Simulation summary

At the GGA-PBEsol level, LaYO3 [P3m1] shows a volume per atom of 14.7 Å³ per atom.
According to r²SCAN, cubic CsPbCl3 [Pm-3m] has a calculated E_g^dir of 2.475 eV.
According to HSE06@PBE, HfO2 [P42/nmc] ([100], [001] shear strain component = +3%) has a calculated E_g^dir of 6.581 eV. In experiments on unstrained HfO2 (monoclinic, P21/c), the smallest direct gap is 5.61 eV (powder, 300 K, diffuse reflectance).
According to PBEsol+D3(BJ), Sn2SSe2Te [Pm] has a calculated band gap of 0.00 eV.